tetragonal lithium titanium oxide (LiTiO2) (space group I41/a) by r²SCAN+U → largest atom-resolved magnetic moment 0.64 μ_B, μ_0M 0.00 T, FM stabilisation energy against the most favourable competing order -21 meV per magnetic atom
trigonal NbMoCN (space group P3m1) by r2SCAN meta-GGA → lowest optical-branch frequency at the BZ center (negative for an imaginary mode) 211.2 cm^-1, 300 K lattice-scattering resistivity in the basal plane 19.89 uOhm cm, c-axis resistivity due to electron-phonon scattering at 300 K 27.77 uOhm cm, electron-phonon coupling strength λ 0.133, electron mean free path at 300 K 17.25 nm
HfSb2 (space group I4/mcm) by r2SCAN meta-GGA → theoretical density 9.77 g/cm³, N(E_F) 0.14 per eV per atom
WOSeCl6 (space group C2) by HSE06 hybrid DFT → computed energy band gap 1.20 eV
monoclinic BaS2O7 (space group C2) by r2SCAN meta-GGA → formation energy -1.92 eV per atom
parascandolaite (KMgF3) by DFT (PBEsol) → volume 12.7 A^3/atom; vs lab value: volume = 12.67 Å³/atom (diffraction)
monoclinic KH2N (space group P21/m), neutral vacant hydrogen site (Va_H), 32 atoms per supercell by DFT (PBE) → net spin magnetic moment per cell 1 μ_B, largest local magnetic moment (spin contribution) 0.583 μ_B
Na3Mg2PBr4 (space group R-3m) by G0W0 with the Bethe-Salpeter equation (from r²SCAN) (remark: estimated for the indirect exciton, with the direct one at 3.87 eV) → computed optical bandgap at the G0W0/BSE level 3.72 eV
tetragonal titanium nitride (TiN2) (space group I4/mcm), (112) surface by DFT (PBE) → E_vac − E_F 3.60 eV
rock-salt CsF (space group Fm-3m) by GW (G₀W₀@PBEsol) → computed energy band gap 8.36 eV; vs lab value: band gap = 9.8 eV (single crystal, direct)
AuHO2 (space group Pmn21), sheet, 5 layers by rVV10 → cleavage energy 0.47 J/m^2
orthorhombic lithium manganese oxide (LiMnO4) (space group Cmcm) by r²SCAN+rVV10 → magnetization M 0.00 Bohr magnetons per atom
O3-NaRhO2 (space group R-3m), temperature: 300, grain: 20 by r2SCAN meta-GGA → lattice contribution to the thermal conductivity at 300 K, maximized over direction (Boltzmann equation, r2SCAN functional) 56.87 W/(m·K), lattice thermal conductivity along the least conductive direction at 300 K (BTE, r2SCAN) 9.65 W/(m·K), κ_ph anisotropy ratio (max/min, 300 K, r2SCAN-BTE) 5.89, average lattice thermal conductivity κ_L at 300 K without isotope scattering (Boltzmann transport equation, r2SCAN) 41.17 W/(m·K), mean fractional phonon linewidth at T = 300 K from r²SCAN Boltzmann transport calculations 1.0 %, r2SCAN BTE coherent share of κ_lat at 300 K 0.0 %
orthorhombic Tl2BiIBr4 (space group Pnma) by r²SCAN+rVV10 → static ε_r 31.0
hexagonal niobium molybdenum nitride (NbMoN2) (space group P63/mmc) by PET-OMat-S (machine-learned potential) (remark: without LO-TO splitting) → top zone-centre optical mode 633 cm^-1
orthorhombic cesium scandium antimonide (Cs3ScSb2) (space group Ibam) by r2SCAN meta-GGA → computed energy band gap 1.00 eV